Calculated properties

DFT (r2SCAN) predicts that Sc2Co3Si5 (C2/c) has a bulk modulus B of 161 GPa.
DFT (r2SCAN) predicts that Ba3Cu3Si2 (R-3m) has a bulk modulus B of 46 GPa.
hybrid DFT (HSE06) gives SrAuZn2Sn (I4mm) a bulk modulus B of 60 GPa.
DFT (r2SCAN) gives SrCoN (Cmcm) a bulk modulus B of 66 GPa.
r2SCAN+rVV10 predicts that InS (Fm-3m) has a bulk modulus B of 69 GPa.
rVV10 gives PtNiTe4 (C2/m) a bulk modulus B of 53 GPa.
DFT (r2SCAN) gives K2Li2HfS4 (C2/m) a bulk modulus B of 41 GPa.
DFT (r2SCAN) gives Sr3ZrTi2O9 (P-3m1) a bulk modulus B of 179 GPa.
r2SCAN+U predicts that orthorhombic LaCrO3 has a bulk modulus B of 185 GPa. Experimentally, it has a bulk modulus of 188 GPa (high-pressure neutron powder diffraction at room temperature).
DFT-PBEsol gives A15 Cr3Si a bulk modulus B of 267 GPa.
DFT (r2SCAN) predicts that WH (P63/mmc) has a bulk modulus B of 316 GPa.
DFT-PBEsol gives NaLiV2S4 (P-3m1) (using the NaLiTa2S4 cell parameters) a bulk modulus B of 58 GPa.
DFT (r2SCAN) predicts that TiAg3 (P4/nmm) has a bulk modulus B of 108 GPa.
DFT (r2SCAN) predicts that Ag2In8Ga (C2/m) has a bulk modulus B of 46 GPa.
r2SCAN+rVV10 predicts that Sr3PN (Pm-3m) has a bulk modulus B of 55 GPa.
PET-OMAD-S (machine-learned potential) predicts that Ag2Al2Se3S (C2) has a bulk modulus B of 40 GPa.